First-principles data

rhombohedral SmFe₃(BO₃)₄ (R32, rhombohedral) by r2SCAN+U → antiferromagnetic ordering temperature in the absence of 4f moments 37 K, magnetic ordering temperature in the mean-field approximation with 4f moments omitted 66 K, Curie–Weiss temperature excluding 4f moments -107 K, magnon band width 8.3 meV, spin-wave velocity along the fastest direction 3.2 km s⁻¹, minimum magnon velocity v_min 2.2 km s⁻¹
melt-quenched amorphous Se₀.₆Ga₀.₂₈Sb₀.₁₂ by r2SCAN+rVV10 (remark: a learned potential made the glass) → ρ 4.87 g/cm^3
tetragonal intermetallic FePt₄Zn (P4/mmm, tetragonal), -1.5% (001) biaxial strain by r2SCAN (remark: doubtful) → strain energy Es 6.015 meV per atom
rhombohedral Ba₃V₂S₈ (barium vanadium sulfide) (R3̄m, rhombohedral), valence-band holes by r2SCAN+SOC → (S²σ/τ)_max at T = 300 K 15 ×10¹⁰ W/(m K² s), (S²σ/τ)_max at T = 600 K 36 ×10¹⁰ W/(m K² s), (S²σ/τ)_max at T = 900 K 49 ×10¹⁰ W/(m K² s)
triclinic C₁₀H₁₈O₄Sn₂ (P1̄, triclinic) by r2SCAN+rVV10 shifted to the HSE06 gap → direct absorption edge (α = 1 μm⁻¹) 4.76 eV, theoretical absorption onset relative to the band gap 0.30 eV, direct absorption edge (α = 10 μm⁻¹) 4.85 eV, direct-transition absorption coefficient α(589 nm) 0.00 per μm, ideal solar cell efficiency for a 0.5 μm thick absorber with direct absorption only 0.0 %
PbFCl-type SrClF, n-type carriers by r2SCAN+SOC → thermopower at 600 K for a doping level of 1e+18 cm⁻³ -512 μV K⁻¹, thermopower at 600 K for a doping level of 1e+19 cm⁻³ -316 μV K⁻¹, thermopower at 600 K for a doping level of 1e+20 cm⁻³ -138 μV K⁻¹
cubic intermetallic CdSnBi₂ (Fm3̄m, cubic), Mössbauer signal from 119Sn nuclei by r2SCAN+rVV10 → tin isomer shift referenced to SnO₂ or CaSnO₃ 3.10 mm/s, quadrupolar splitting for Sn 0.00 mm/s
orthorhombic intermetallic Co₆Sn₅Al (Cmmm, orthorhombic), +3.6% (010) biaxial strain by HSE06 → theoretical band gap 0.0 eV
P6/mmm YB2(10-11) on Pn-3m Ag2O(110) by r2SCAN+rVV10 → d_min (film–substrate) 1.38 Å, dipole potential step across the interface -1.22 eV
monoclinic Ag₂CO₃ (P2₁/m, monoclinic), at a pressure of 8 GPa by PBEsol → volume 11 Å3/atom [measured: Ag2CO3 (P21/m) at ambient pressure: volume = 12.57 Å³/atom (diffraction)]
orthorhombic La₂NiO₄ (lanthanum nickel oxide) (Cmce, orthorhombic), neutral Ni vacancy, Ni-rich growth conditions by r2SCAN+U → ΔM_tot 0.0 Bohr magnetons
MnGe (P213) by r2SCAN+DMFT at 600 K with a fixed double counting → DMFT luminous transmittance of a 10 nm thick metallic film 20 %, paramagnetic gap from the DMFT optics calculation 0.0 eV, ratio of DMFT to DFT optical spectral weight up to 0.5 eV 97 %, absorption coefficient at a wavelength of 5000 nm from dynamical mean-field theory 20.1 per μm, DMFT-calculated reflectivity R at λ = 5000 nm 78 %, flat-surface solar absorptivity calculated by DMFT 46.8 % [measured: band gap = 0 eV (a metal, no gap)]